Calculated properties

compound  space group  system  method  result  experiment
In₃O₄  P1, #1  -  DFT-r2SCAN  magnetization M 0.0 μB/atom  -
K2Au2TiTe4  I222  -  DFT-HSE06  calculated minimum vertical gap between the valence and conduction bands 1.39 eV  -
CeSi3N5  P212121  at 600 K  DFT-r2SCAN  median phonon MFP for thermal transport 47 nm; median group velocity of heat-carrying phonons 3.4 km s⁻¹; median phonon scattering time for heat-carrying modes 12 ps  -
delafossite YCuO₂  R3̄m, #166  under +4.5% shear between [112̄0] and [11̄00]  DFT-r2SCAN  mean nearest-neighbour (NN) spacing 1.928 angstrom; shortest bond length from Cu to its first coordination sphere 1.816 angstrom; maximum distance from Cu to its first-shell neighbors 1.816 angstrom  -
CuC4N2H4Cl2  C2/m  -  r2SCAN+rVV10  magnitude of the H quadrupole coupling constant 0.193 MHz; H NQR frequency ν_NQR (highest line) 0.148 MHz; zz component of the Cl electric-field-gradient tensor in its principal axis system 11.9 ×10²¹ V/m²; electric field gradient asymmetry η at the chlorine nucleus 0.44; magnitude of the Cl quadrupole coupling constant 23.6 MHz; Cl NQR frequency ν_NQR (highest line) 12.2 MHz  -
MnCuAu₄  C2/m, #12  -  DFT-r2SCAN  ⟨V_Bader⟩(Mn) 10.8 Å³; ⟨V_Bader⟩(Cu) 11.5 Å³; ⟨V_Bader⟩(Au) 18.8 Å³  -
delafossite CuRhO2  R-3m  holes  HSE06 with spin–orbit coupling  max. power factor/τ (T = 300 K) 28 ×10¹⁰ W/(m K² s); max. power factor/τ (T = 600 K) 54 ×10¹⁰ W/(m K² s); max. power factor/τ (T = 900 K) 73 ×10¹⁰ W/(m K² s)  -
V₅Ge₃  P6₃/mcm, #193  -  DFT-r2SCAN  Curie–Weiss temperature -624 K  -
MgGa2SnAs4  I-42m  -  r2SCAN+rVV10  lattice thermal conductivity κ_a at 300 K from r2SCAN BTE calculations 16.33 W m⁻¹ K⁻¹; lattice thermal conductivity along the b axis at 300 K (BTE, r2SCAN) 16.33 W m⁻¹ K⁻¹; r2SCAN BTE lattice thermal conductivity along c at 300 K 15.33 W m⁻¹ K⁻¹; phonon mean free path at 50% cumulative lattice thermal conductivity at 300 K (BTE, r2SCAN) 236.2 nm; average lattice thermal conductivity κ_L at 300 K without isotope scattering (Boltzmann transport equation, r2SCAN) 16.32 W m⁻¹ K⁻¹; Γ_4ph/Γ_total of heat-carrying phonons at 300 K (r2SCAN, BTE) 10.3 %  -
Li₇NbO₆  P1, #1  (1̄11) face  DFT-r2SCAN  surface energy 1.0 J m-2  -
monoclinic lithium sulfate  -  -  DFT-HSE06  magnetization M 0.0 μB/atom  -
CrSn2F6  C2/c  -  r2SCAN+U+rVV10  ⟨V_Bader⟩(Cr) 10.4 Å³; ⟨V_Bader⟩(Sn) 20.4 Å³; ⟨V_Bader⟩(F) 13.4 Å³  -
C8H6BrCl3O  P-1  -  r2SCAN+rVV10  zz component of the O electric-field-gradient tensor in its principal axis system -19.2 ×10²¹ V/m²; electric field gradient asymmetry η at the oxygen nucleus 0.94; magnitude of the O quadrupole coupling constant 11.9 MHz; O NQR frequency ν_NQR (highest line) 3.17 MHz; zz component of the Br electric-field-gradient tensor in its principal axis system 73.0 ×10²¹ V/m²; electric field gradient asymmetry η at the bromine nucleus 0.06  -
Zr₉Mo₄Ru  P6₃/mmc, #194  -  DFT-r2SCAN  enthalpy of formation -0.1 eV/atom  -
Hf₂CoPdCu₂Al₂  P4̄m2, #115  -  DFT-r2SCAN  largest on-site spin moment (sphere-integrated) 1.46 μ_B  -
AgMnTeO₆  P3̄1c, #163  -  DFT-r2SCAN  n(Te 5p) per atom summed over filled states 1.2; mean energy of the filled tellurium 5p states measured from the Fermi level -6.19 eV; n(O 2p) per atom summed over filled states 4.9; mean energy of the filled oxygen 2p states measured from the Fermi level -3.50 eV  -
Ca₃GeO  Imma, #74  -  DFT-HSE06  crystallographic density D_x 3.301 g cm⁻³; mean nearest-neighbour (NN) spacing 2.517 angstrom; lattice parameter along the a axis 6.666 angstrom; lattice parameter b 9.429 angstrom; lattice constant c 6.686 angstrom; average distance between Ge and its 12 nearest neighbours 3.339 angstrom  a = 6.676, b = 9.441, c = 6.676 Å (single crystal, 100 K, single-crystal XRD, on the paper's own axes)
lithium carbide  Immm, #71  -  DFT-r2SCAN  nearest-neighbour spacing d(C–C) 1.25 angstrom; d_NN(Li–C) 2.20 angstrom  -
Hf₃Ir₅B₂  P4/mbm, #127  -  HSE06 with spin–orbit coupling  undoped thermopower S at 300 K with relaxation time inversely proportional to the DOS 1 μV/K; undoped thermopower S at 600 K with relaxation time inversely proportional to the DOS 1 μV/K; undoped thermopower S at 900 K with relaxation time inversely proportional to the DOS 0 μV/K  -
Rb₂Ga(IO₃)₆  R3̄, #148  -  DFT-r2SCAN  calculated energy band gap 0.0 eV  -
HfSn₄Se₁₀  P3̄m1, #164  (0001) biaxial strain, ε = +0.5%  r2SCAN+rVV10  direction-averaged hole mass m_h (harmonic mean) 0.804 m_0  -
RaYAgSe₃  Cmcm, #63  -  r2SCAN+rVV10  zz component of the Ag electric-field-gradient tensor in its principal axis system -2.23 ×10²¹ V/m²; electric field gradient asymmetry η at the silver nucleus 0.61; zz component of the Ra electric-field-gradient tensor in its principal axis system 4.30 ×10²¹ V/m²; electric field gradient asymmetry η at the radium nucleus 0.01; zz component of the Y electric-field-gradient tensor in its principal axis system 2.41 ×10²¹ V/m²; electric field gradient asymmetry η at the yttrium nucleus 0.16  -
N₃S₃Cl₃  P2₁/m, #11  -  HSE06+D3  calculated minimum vertical gap between the valence and conduction bands 3.66 eV; crystallographic density D_x 2.21 g cm⁻³; signed distance to the hull of all other phases (positive above) 415 meV per atom  N3S3Cl3 (phase not stated): density = 2.09 g/cm³
Ba₅Sn₃  I4/mcm, #140  -  HSE06 with spin–orbit coupling  ratio of a-axis electrical conductivity to relaxation time at 300 K without doping 9.2 ×10¹⁸ per Ω m s; ratio of a-axis electrical conductivity to relaxation time at 600 K without doping 14 ×10¹⁸ per Ω m s; ratio of a-axis electrical conductivity to relaxation time at 900 K without doping 19 ×10¹⁸ per Ω m s; ratio of c-axis electrical conductivity to relaxation time at 300 K without doping 5.1 ×10¹⁸ per Ω m s; ratio of c-axis electrical conductivity to relaxation time at 600 K without doping 5.7 ×10¹⁸ per Ω m s; ratio of c-axis electrical conductivity to relaxation time at 900 K without doping 6.7 ×10¹⁸ per Ω m s  -
alpha-iron disilicide  -  isolated Zn solute atom  DFT-r2SCAN  dissolution energy of zinc 0.16 eV; Zn solution enthalpy at saturation 0.16 eV; Zn-induced volume change per dopant atom 2.3 Å³  -
brannerite-type CdV2O6  C2/m  interstitial O  r2SCAN with HSE06 band edges  ZPL of the conduction-band-to-defect transition (initial charge state +1) 2.40 eV; reorganization energy for electron capture by the q = +1 defect 1.01 eV; mean phonon energy E_ph for capture of an electron by the +1 charge state 81 meV; lower-bound estimate of the Huang–Rhys parameter S for electron trapping in charge state +1 12.5; peak photon energy emitted if electron capture by the +1 charge state is radiative 1.39 eV  -
Rh₃Pd₂Ga₃  Immm, #71  -  DFT-r2SCAN  zz component of the Pd electric-field-gradient tensor in its principal axis system 3.58 ×10²¹ V/m²; electric field gradient asymmetry η at the palladium nucleus 0.59; magnitude of the Pd quadrupole coupling constant 57.2 MHz; Pd NQR frequency ν_NQR (highest line) 16.2 MHz  -
NaMg4(AsO4)3  I-42d  -  DFT-r2SCAN  largest thickness-shear coupling k² 0.6 %; maximum e_31,f of a clamped film 0.17 C/m²; maximum piezoelectric energy-harvesting figure of merit (FOM) 0.41 GPa  -
BiUO4  R-3m  -  DFT-HSE06  HSE06 Young's modulus 135 GPa; shear modulus calculated with the HSE06 hybrid functional 49 GPa; HSE06 bulk modulus 193 GPa; acoustic impedance 52.1 MRayl  -
Zn2PN3  Cmc21  (100) surface, ending in Zn over N  DFT-r2SCAN  energy of the lowest unoccupied surface state below the CBM 0.15 eV; average surface stress (f_xx + f_yy)/2 (positive in tension) 0.7 N/m  -
Cu2ZnSnSe4  I-42m  Li substituting for Cu, 1 in 10  DFT-r2SCAN  energy of substitution -1.8 eV  -
SrAsS₃  P2₁/c, #14  -  r2SCAN+rVV10  n(As 4s) per atom summed over filled states 1.4; As 4s-band center vs. VBM (occupied states) -12.34 eV; n(As 4p) per atom summed over filled states 2.9; n(S 3p) per atom summed over filled states 4.8; S 3p-band center vs. VBM (occupied states) -1.81 eV  -